DFT results

| Formula | Space group | Functional | Remark | Result | measured |
|---|---|---|---|---|---|
| C34H18O20Sr5 | P-1 | r2SCAN+rVV10 shifted to the HSE06 gap | - | zero-frequency electronic refractive index 1.75; optical permittivity ε_opt 3.06; refractive index at 589 nm 1.79; Δn(λ → ∞) 0.194; birefringence at a wavelength of 589 nm 0.221; Abbe number (ν_d) 26 | - |
| monoclinic CrVCl4 | No. 15 | r2SCAN+U shifted to the HSE06 gap | - | zero-frequency electronic refractive index 1.81; optical permittivity ε_opt 3.26; refractive index at 589 nm 1.84; Δn(λ → ∞) 0.043; birefringence at a wavelength of 589 nm 0.043; Abbe number (ν_d) 30 | - |
| triclinic Li2AgNiCl6 | No. 1 | r2SCAN+U shifted to the HSE06 gap | - | zero-frequency electronic refractive index 2.24; optical permittivity ε_opt 5.03; refractive index at 589 nm 2.46; Δn(λ → ∞) 0.563; birefringence at a wavelength of 589 nm 0.981; photon energy at which the direct absorption coefficient reaches 1 μm⁻¹ 1.42 eV | - |
| YAg2IO6 | R-3 | r2SCAN shifted to the HSE06 gap | - | zero-frequency electronic refractive index 2.01; optical permittivity ε_opt 4.06; refractive index at 589 nm 2.06; Δn(λ → ∞) 0.037; birefringence at a wavelength of 589 nm 0.044; Abbe number (ν_d) 30 | - |
| monoclinic K2HoScS4 | No. 10 | r2SCAN shifted to the HSE06 gap | - | zero-frequency electronic refractive index 2.20; optical permittivity ε_opt 4.85; refractive index at 589 nm 2.32; Δn(λ → ∞) 0.124; birefringence at a wavelength of 589 nm 0.163; Abbe number (ν_d) 13 | - |
| monoclinic Ag2PbSnF8 | No. 10 | r2SCAN shifted to the HSE06 gap | - | zero-frequency electronic refractive index 1.66; optical permittivity ε_opt 2.74; refractive index at 589 nm 1.68; Δn(λ → ∞) 0.027; birefringence at a wavelength of 589 nm 0.027; Abbe number (ν_d) 39 | - |
| GaMo4Te8 | F-43m | r2SCAN+rVV10 shifted to the HSE06 gap | - | zero-frequency electronic refractive index 3.93; optical permittivity ε_opt 15.4; refractive index at 589 nm 4.47; photon energy at which the direct absorption coefficient reaches 1 μm⁻¹ 0.78 eV; calculated absorption threshold measured from the band-gap energy 0.03 eV; photon energy at which the direct absorption coefficient reaches 10 μm⁻¹ 1.84 eV | - |
| orthorhombic KLi2Bi | No. 59 | r2SCAN shifted to the HSE06 gap + SOC | - | zero-frequency electronic refractive index 2.81; optical permittivity ε_opt 7.89; refractive index at 589 nm 3.42; Δn(λ → ∞) 0.058; birefringence at a wavelength of 589 nm 0.330; photon energy at which the direct absorption coefficient reaches 1 μm⁻¹ 0.74 eV | - |
| MnPaPu2O8 | P-1 | r2SCAN shifted to the HSE06 gap | - | zero-frequency electronic refractive index 2.31; optical permittivity ε_opt 5.36; refractive index at 589 nm 2.43; Δn(λ → ∞) 0.197; birefringence at a wavelength of 589 nm 0.234; photon energy at which the direct absorption coefficient reaches 1 μm⁻¹ 2.87 eV | - |
| tetragonal CsGe | No. 142 | r2SCAN shifted to the HSE06 gap | - | zero-frequency electronic refractive index 2.78; optical permittivity ε_opt 7.72; refractive index at 589 nm 3.63; Δn(λ → ∞) 0.035; birefringence at a wavelength of 589 nm 0.269; photon energy at which the direct absorption coefficient reaches 1 μm⁻¹ 1.62 eV | - |
| trigonal AsI3 | No. 162 | r2SCAN+rVV10 shifted to the HSE06 gap | - | zero-frequency electronic refractive index 2.97; optical permittivity ε_opt 8.82; refractive index at 589 nm 3.54; Δn(λ → ∞) 0.181; birefringence at a wavelength of 589 nm 0.379; photon energy at which the direct absorption coefficient reaches 1 μm⁻¹ 2.58 eV | AsI3 (R-3): refractive index = 2.59 (at 589 nm, greatest principal value), electronic permittivity = 3.9 (along c) |
| tetragonal Sr4CaAu2O8 | No. 139 | r2SCAN shifted to the HSE06 gap | - | zero-frequency electronic refractive index 2.09; optical permittivity ε_opt 4.37; refractive index at 589 nm 2.16; Δn(λ → ∞) 0.225; birefringence at a wavelength of 589 nm 0.264; Abbe number (ν_d) 23 | - |
| full-Heusler Fe2TiGe | Fm-3m | r2SCAN shifted to the HSE06 gap | - | zero-frequency electronic refractive index 4.42; optical permittivity ε_opt 19.5; refractive index at 589 nm 5.32; photon energy at which the direct absorption coefficient reaches 1 μm⁻¹ 1.79 eV; calculated absorption threshold measured from the band-gap energy 0.02 eV; photon energy at which the direct absorption coefficient reaches 10 μm⁻¹ 2.17 eV | - |
| Mo3Te2Se7Br10 | P-1 | r2SCAN+rVV10 shifted to the HSE06 gap | - | zero-frequency electronic refractive index 2.52; optical permittivity ε_opt 6.33; refractive index at 589 nm 2.77; Δn(λ → ∞) 0.088; birefringence at a wavelength of 589 nm 0.141; photon energy at which the direct absorption coefficient reaches 1 μm⁻¹ 2.48 eV | - |
| tetragonal FeRhTeO6 | No. 102 | r2SCAN+U shifted to the HSE06 gap | - | zero-frequency electronic refractive index 2.37; optical permittivity ε_opt 5.63; refractive index at 589 nm 2.53; Δn(λ → ∞) 0.203; birefringence at a wavelength of 589 nm 0.226; photon energy at which the direct absorption coefficient reaches 1 μm⁻¹ 2.75 eV | - |
| cubic K2DyPuO6 | No. 225 | r2SCAN shifted to the HSE06 gap | 4f levels left out | zero-frequency electronic refractive index 2.13; optical permittivity ε_opt 4.55; refractive index at 589 nm 2.27; Abbe number (ν_d) 9.3; photon energy at which the direct absorption coefficient reaches 1 μm⁻¹ 3.20 eV; calculated absorption threshold measured from the band-gap energy 0.03 eV | - |
| monoclinic PbGa2I2Br2 | No. 12 | r2SCAN+rVV10 shifted to the HSE06 gap | - | zero-frequency electronic refractive index 2.45; optical permittivity ε_opt 6.03; refractive index at 589 nm 2.68; Δn(λ → ∞) 0.149; birefringence at a wavelength of 589 nm 0.213; Abbe number (ν_d) 7.6 | - |
| triclinic K2NbSi6O15 | No. 2 | r2SCAN shifted to the HSE06 gap | - | zero-frequency electronic refractive index 1.59; optical permittivity ε_opt 2.54; refractive index at 589 nm 1.61; Δn(λ → ∞) 0.016; birefringence at a wavelength of 589 nm 0.016; photon energy at which the direct absorption coefficient reaches 1 μm⁻¹ 6.26 eV | - |
| rutile MnF2 | - | r2SCAN+U shifted to the HSE06 gap | - | zero-frequency electronic refractive index 1.50; optical permittivity ε_opt 2.24; refractive index at 589 nm 1.51; Δn(λ → ∞) 0.021; birefringence at a wavelength of 589 nm 0.022; Abbe number (ν_d) 67 | refractive index = 1.4 (single crystal, at 6000 nm), electronic permittivity = 2.25 (rutile, single crystal, along c, infrared reflectivity), size of the birefringence = 0.029 (at 632 nm) |
| CaCoB14 | Imma | r2SCAN shifted to the HSE06 gap | - | zero-frequency electronic refractive index 3.34; optical permittivity ε_opt 11.1; refractive index at 589 nm 4.53; Δn(λ → ∞) 0.143; birefringence at a wavelength of 589 nm 0.919; photon energy at which the direct absorption coefficient reaches 1 μm⁻¹ 1.70 eV | - |
| monoclinic C18H19BrO2 | No. 4 | r2SCAN+rVV10 shifted to the HSE06 gap | - | zero-frequency electronic refractive index 1.76; optical permittivity ε_opt 3.11; refractive index at 589 nm 1.81; Δn(λ → ∞) 0.199; birefringence at a wavelength of 589 nm 0.245; Abbe number (ν_d) 23 | - |
| monoclinic Ba2GeP2 | No. 14 | r2SCAN+rVV10 shifted to the HSE06 gap | - | zero-frequency electronic refractive index 3.15; optical permittivity ε_opt 9.93; refractive index at 589 nm 3.48; Δn(λ → ∞) 0.348; birefringence at a wavelength of 589 nm 1.667; photon energy at which the direct absorption coefficient reaches 1 μm⁻¹ 1.22 eV | - |
| trigonal KScGeBr6 | No. 163 | r2SCAN+rVV10 shifted to the HSE06 gap | - | zero-frequency electronic refractive index 1.98; optical permittivity ε_opt 3.93; refractive index at 589 nm 2.07; Δn(λ → ∞) 0.086; birefringence at a wavelength of 589 nm 0.120; Abbe number (ν_d) 15 | - |
| C13H10F2N2O3 | P-1 | r2SCAN+rVV10 shifted to the HSE06 gap | - | zero-frequency electronic refractive index 1.73; optical permittivity ε_opt 3.01; refractive index at 589 nm 1.78; Δn(λ → ∞) 0.378; birefringence at a wavelength of 589 nm 0.420; Abbe number (ν_d) 23 | - |